Experimental results

In the laboratory, FeS2 (pyrite, Pa-3, Z = 4) shows a volume of the conventional unit cell of 159 Å³. According to lab measurements, TaFe2 (P63/mmc, 12 atoms per cell, polycrystal, Guinier powder XRD) has a volume of the conventional unit cell of 158.8 Å³. In the laboratory, SiC (10H, P3m1, Z = 10) shows a volume of the conventional unit cell of 206.9 Å³. According to lab measurements, Li2Ce5Sn7 (P212121, 56 atoms per cell, 293 K, diffraction) has a volume of the conventional unit cell of 1517 Å³. According to lab measurements, BaLiH3 (Pm-3m, Z = 1, X-ray powder diffraction) has a volume of the conventional unit cell of 65.16 Å³. In the laboratory, C10H8Br2N2Zn (C2/c, Z = 4, 232 K, diffraction) shows a volume of the conventional unit cell of 1218 Å³. According to lab measurements, NpO2 (cubic, Fm-3m, Z = 4) has a volume of the conventional unit cell of 159.7 Å³. According to lab measurements, RhPb (P6/mmm, 6 atoms per cell, diffraction) has a volume of the conventional unit cell of 123.6 Å³. In the laboratory, Rb2MnF6 (cubic, Fm-3m, Z = 4, form listed for 70-100 C, X-ray powder diffraction) shows a volume of the conventional unit cell of 592.7 Å³. According to lab measurements, KLi6TaO6 (R-3m, hexagonal axes, Z = 3, experiment) has a volume of the conventional unit cell of 422.6 Å³. According to lab measurements, Cs2H2PtC4N4O (P61, Z = 6, diffraction) has a volume of the conventional unit cell of 1579 Å³. According to lab measurements, CuH (wurtzite, P63mc, Z = 2, X-ray and neutron diffraction) has a volume of the conventional unit cell of 33.34 Å³. In the laboratory, Mn2ZnAs2 (P-3m1, 5 atoms per cell, diffraction) shows a volume of the conventional unit cell of 95.63 Å³. According to lab measurements, NaNiF3 (Cmcm, 20 atoms per cell, 293 K, diffraction) has a volume of the conventional unit cell of 225.2 Å³. According to lab measurements, B11H17C4 (P21/m, 64 atoms per cell, 293 K, diffraction) has a volume of the conventional unit cell of 597 Å³. In the laboratory, TiAl3 (D0_22, I4/mmm, Z = 2) shows a volume of the conventional unit cell of 127 Å³.